{"compound": "MgRhCo2C", "space_group": "P4/mmm", "system": "+2.25% biaxial strain in the (001) plane, other dimensions held", "method": "PBEsol+DMFT", "electronic heat capacity coefficient [mJ/(mol K²)]": 25.740}
{"compound": "Ti₄NiZn", "space_group": "P4/mmm", "system": "(110) facet, 6.3 Å thick film", "method": "PBEsol+DMFT", "electronic heat capacity coefficient [mJ/(mol K²)]": 43.500}
{"compound": "MnGe", "space_group": "Pm3̄m", "system": "lattice fixed to that of MnSi", "method": "PBEsol+DMFT", "electronic heat capacity coefficient [mJ/(mol K²)]": 7.346, "lab value": "unstrained MnGe (P213): Sommerfeld coefficient = 16 mJ/(mol K²)"}
{"compound": "FeIr₂Co", "space_group": "Pmmn", "system": "biaxially strained by -1% in the (001) plane", "method": "PBEsol+DMFT", "electronic heat capacity coefficient [mJ/(mol K²)]": 30.432}
{"compound": "ZrRuAuZn", "space_group": "I4̄m2", "method": "PBEsol+DMFT", "electronic heat capacity coefficient [mJ/(mol K²)]": 3.728}
{"compound": "RbCoSe2", "space_group": "I-4m2", "method": "PBEsol+DMFT", "electronic heat capacity coefficient [mJ/(mol K²)]": 10.436}
{"compound": "FeCo₄In₅", "space_group": "P4/mmm", "method": "PBEsol+DMFT", "electronic heat capacity coefficient [mJ/(mol K²)]": 61.00}
{"compound": "VGe₂", "space_group": "P6₂22", "method": "PBEsol+DMFT", "electronic heat capacity coefficient [mJ/(mol K²)]": 8.226}
{"compound": "YNi₂Ge₂", "space_group": "I4/mmm", "method": "PBEsol+DMFT", "electronic heat capacity coefficient [mJ/(mol K²)]": 8.780}
{"compound": "LuFe2Si2", "space_group": "I4/mmm", "system": "(100) surface, 3.9 Å film", "method": "PBEsol+DMFT", "electronic heat capacity coefficient [mJ/(mol K²)]": 51.10}
{"compound": "LaPtNiZn", "space_group": "R3m", "method": "PBEsol+DMFT", "electronic heat capacity coefficient [mJ/(mol K²)]": 5.284}
{"compound": "LaFeC₂", "space_group": "Cc", "method": "PBEsol+DMFT", "electronic heat capacity coefficient [mJ/(mol K²)]": 11.872}
{"compound": "NbPt3Al2", "space_group": "P4/mmm", "method": "PBEsol+DMFT", "electronic heat capacity coefficient [mJ/(mol K²)]": 6.426}
{"compound": "Ru₃Co", "space_group": "P6₃/mmc", "system": "(101̄0) facet, 4.6 Å thick film", "method": "PBEsol+DMFT", "electronic heat capacity coefficient [mJ/(mol K²)]": 25.712}
{"compound": "NbVMn₂", "space_group": "P4/mmm", "system": "(110) facet, 6.2 Å thick film", "method": "PBEsol+DMFT", "electronic heat capacity coefficient [mJ/(mol K²)]": 20.000}
{"compound": "Co₃Ti₂Si", "space_group": "P3̄m1", "method": "PBEsol+DMFT", "electronic heat capacity coefficient [mJ/(mol K²)]": 26.034}
{"compound": "marcasite-type RuN₂", "method": "PBEsol+DMFT", "electronic heat capacity coefficient [mJ/(mol K²)]": 4.059}
{"compound": "ordered RhAl₀.₅Ga₀.₅", "space_group": "P3̄m1", "system": "(3,3) superlattice", "method": "PBEsol+DMFT", "electronic heat capacity coefficient [mJ/(mol K²)]": 1.610}
{"compound": "CoSnSb", "space_group": "F4̄3m", "method": "PBEsol+DMFT", "electronic heat capacity coefficient [mJ/(mol K²)]": 5.031}
{"compound": "Ti₃Se₄", "space_group": "C2/m", "method": "PBEsol+DMFT", "electronic heat capacity coefficient [mJ/(mol K²)]": 23.758}
{"compound": "Mo₂HfVN₄", "space_group": "R3m", "method": "PBEsol+DMFT", "electronic heat capacity coefficient [mJ/(mol K²)]": 14.392}
{"compound": "Ir₄Co₆NiPtAl₄", "space_group": "Fmmm", "method": "PBEsol+DMFT", "electronic heat capacity coefficient [mJ/(mol K²)]": 97.28}
{"compound": "Ni₂CoCuIn₂", "space_group": "P3m1", "system": "+3% (0001) biaxial strain, out-of-plane dimension fixed", "method": "PBEsol+DMFT", "electronic heat capacity coefficient [mJ/(mol K²)]": 22.476}
{"compound": "Hf2WTiTe8", "space_group": "C2/m", "method": "PBEsol+DMFT", "electronic heat capacity coefficient [mJ/(mol K²)]": 18.95}